DFT results

compound & symmetry & case & functional & volume per atom [Å^3/atom] & experimental value \\
\hline
cubic ZrTc$_2$Sn intermetallic & Fm$\bar{3}$m & - & DFT (r2SCAN) & 17.3 & - \\
rhombohedral NbTeCl & R3m & - & r2SCAN+rVV10 & 23.6 & - \\
trigonal Ba$_2$H$_3$Cl & P$\bar{3}$m1 & - & r2SCAN+rVV10 & 20.2 & - \\
hcp cadmium & - & at 4 GPa & DFT (r2SCAN) & 20.2 & Cd (P63/mmc) at ambient pressure: volume 21.59 Å³/atom (diffraction) \\
trigonal SmHfN$_2$Cl & P3m1 & - & DFT (r2SCAN) & 18.0 & - \\
orthorhombic ordered Sn$_{0.75}$Ge$_{0.25}$Te$_{0.25}$S$_{0.75}$ & Pmn2$_1$ & - & DFT (r2SCAN) & 26.7 & - \\
NpBeB4 & Pbam & - & DFT (r2SCAN) & 9.5 & - \\
paramontroseite vanadium dioxide & Pnma & - & DFT (PBE) & 10.9 & volume 11.21 Å³/atom (diffraction) \\
cubic Mg$_2$AgRh intermetallic & Fm$\bar{3}$m & - & BLYP & 17.3 & - \\
trigonal Eu$_2$PH$_2$ & P$\bar{3}$m1 & - & DFT (r2SCAN) & 19.5 & - \\
rhombohedral Er$_2$ZrNi$_2$ intermetallic & R$\bar{3}$ & - & DFT (r2SCAN) & 20.2 & - \\
orthorhombic CaMg$_4$Hg intermetallic & Cmmm & - & DFT (PBEsol) & 23.8 & - \\
cubic Ta$_2$RhIrSn$_2$ intermetallic & F$\bar{4}$3m & - & DFT (r2SCAN) & 19.6 & - \\
hexagonal Mn$_2$RhSb$_3$ (manganese rhodium antimonide) & P6$_3$22 & - & DFT (r2SCAN) & 20.5 & - \\
monoclinic Ba$_2$MnSiO$_6$ & P2$_1$ & - & r2SCAN+U & 14.7 & - \\
monoclinic NaHfI$_5$ (sodium hafnium iodide) & C2/m & - & DFT (r2SCAN) & 42.3 & - \\